First-principles data

Crystal; Space group; Case; Functional; Result; lab value
BaTaO₃; No. 221; -; DFT-HSE06; DOS near EF (about ±0.4 eV) 0.196 states/eV per atom; -
Rb2MgCl2Br2; I4/mmm; (100) surface, 12.5 Å film; optPBE-vdW; surface electron affinity 2.40 eV; -
CsNiO₂; No. 92; -; DFT-HSE06; "highest magnetic moment on any atom 1.92 μB; volume magnetization μ0M 0.00 T; energy by which FM order is favored over the best competing order -271.1 meV per magnetic atom"; -
NaAgF₆; No. 166; at 1.5 GPa; DFT-PBEsol; calculated lowest direct band-gap energy E_dir 1.304 eV; -
alpha-silicon nitride; No. 159; -; DFT-r2SCAN; E_f -1.28 eV atom⁻¹; formation enthalpy -828.7 kJ/mol (powder, 298.15 K, fluorine combustion calorimetry)
Cd3BAsO3; P63/mmc; -; SevenNet-l3i5 (machine-learned potential); softest optical mode frequency at q = 0 (negative if unstable) -188.2 cm-1; -
Na3La8CuNb4O24; P-1; -; DFT-r2SCAN; "shear elastic modulus 48 GPa; E 127 GPa"; -
Cs3TaSe4; Pnma; -; r²SCAN+rVV10; constant-volume specific heat capacity at 298 K 0.216 J/g·K; -
TaNi₅; No. 12; (1 1 0) facet, 12.8 Å film; MACE-MPA-0 (machine-learned potential); surface energy σ 2.63 J/m^2; -
Ti₃RuO₈; No. 47; -; DFT-r2SCAN; E_f -2.77 eV atom⁻¹; -
RbNaS; No. 129; -0.5% uniaxial strain along [001]; HSE06@PBE; calculated energy gap 3.47 eV; -
CoPO₃F·3H₂O; No. 2; -; r²SCAN+U+rVV10; E_f -1.57 eV atom⁻¹; -
Sc4RuCo; I422; at 4 GPa; TM; mean atomic volume 18.3 Å^3/atom; -
Hf₂Al₃Si₂; No. 12; -; DFT-r2SCAN; "Bader partial charge averaged over Hf sites 1.27 e; Bader partial charge averaged over Al sites 0.57 e; Bader partial charge averaged over Si sites -2.13 e"; -
TlAuS₂; No. 63; on the lattice of KAuS2; DFT-HSE06; calculated lowest direct band-gap energy E_dir 1.833 eV; -
Y₂PdIn; No. 123; -; DFT-r2SCAN; "free-carrier plasma energy without interband screening 4.48 eV; lowest bare plasma energy over all polarisations 4.05 eV; ħω of the lowest plasmon 11.73 eV; solar absorptivity of the opaque material 45 %; luminous transmittance T_lum for a 10 nm thin film 30 %; bandwidth of hyperbolic dispersion 0.00 eV"; -
W₂IrRh₃Al₂; No. 42; -; DFT-PBEsol; mean atomic volume 13.8 Å^3/atom; -
YbBeF₄; No. 14; -; DFT-r2SCAN; B0 78 GPa; -
NaO₂F₂; No. 12; -; DFT-PBEsol; DOS near EF (about ±0.2 eV) 0.431 states/eV per atom; -
ordered Mg₀.₅Zn₀.₅Se; No. 115; Se diffusing interstitially, path: the easiest; HSE06 on a learned potential's paths; barrier height for migration 0.42 eV; -
Rb2Cr3MoF12; C2/m; -; r²SCAN+U; E_f -2.90 eV atom⁻¹; -
Ba₂NiIr; No. 160; -; r²SCAN+rVV10; "Ba 5d partial density of states at the Fermi level per eV per Ba atom 0.27; Ni 3d partial density of states at the Fermi level per eV per Ni atom 0.27; Ir 5d partial density of states at the Fermi level per eV per Ir atom 0.25"; -
RbBiS2; R-3m; -; r²SCAN+rVV10; constant-volume specific heat capacity at 298 K 0.267 J/g·K; -
TaNb₁₂Pt₃; No. 47; -; DFT-r2SCAN; "Fermi-level density of states g(EF) in the presence of SOC 0.93 per eV per atom; cohesive energy per atom with spin-orbit coupling (SOC) 6.57 eV atom⁻¹"; -